Calculated properties

[r2SCAN] Hf-Zr-Ga compound Hf3Zr2Ga3 (P6_3/mcm, no. 193): electronic density of states N(EF) with SO coupling = 0.63 per eV per atom
[r2SCAN+rVV10] C3H10N10O2 (P-1, no. 2): heat of formation = -0.10 eV per atom
[r2SCAN+rVV10] Ag (110)–1L-BiOCl interface: rigid work of separation = 0.434 J m⁻², vertical distance between the monolayer and the surface = 2.55 Å, WF of the contact = 4.14 eV
[r2SCAN] Hf-Ni-Rh compound HfNiRh2 (P4/mmm, no. 123): bulk modulus B0 = 215 GPa
[r2SCAN] Mo-Rh-Ir compound Mo2Rh3Ir3 (Amm2, no. 38): elastic stiffness constant C44 = 184 GPa, elastic stiffness constant C55 = 148 GPa, elastic stiffness constant C66 = 151 GPa
[HSE06] 4H-BaMnO3 (P6_3/mmc, no. 194): maximum magnetic moment on an individual atom = 2.57 μ_B, magnetisation μ0M = 0.00 T, ferromagnetic stabilization energy relative to the lowest competing magnetic order = -63 meV per magnetic atom [measured: BaMnO3 (P63cm): ordered moment = 1.31 μB (for Mn, at 1.7 K, by neutron diffraction, on a powder)]
[PBEsol] In2Ni2Te (indium nickel telluride) (P-6m2, no. 187): C12 = 75.59 GPa, C13 = 67.81 GPa, C33 = 114.3 GPa, C44 = 17.90 GPa, Voigt-Reuss-Hill Poisson ratio ν_VRH = 0.377, polycrystalline longitudinal sound velocity = 3.885 km/s
[r2SCAN+U+rVV10] RbCr2F12 (P1): partial DOS of Cr 3d states at EF per eV and Cr atom = 1.88, partial DOS of F 2p states at EF per eV and F atom = 0.27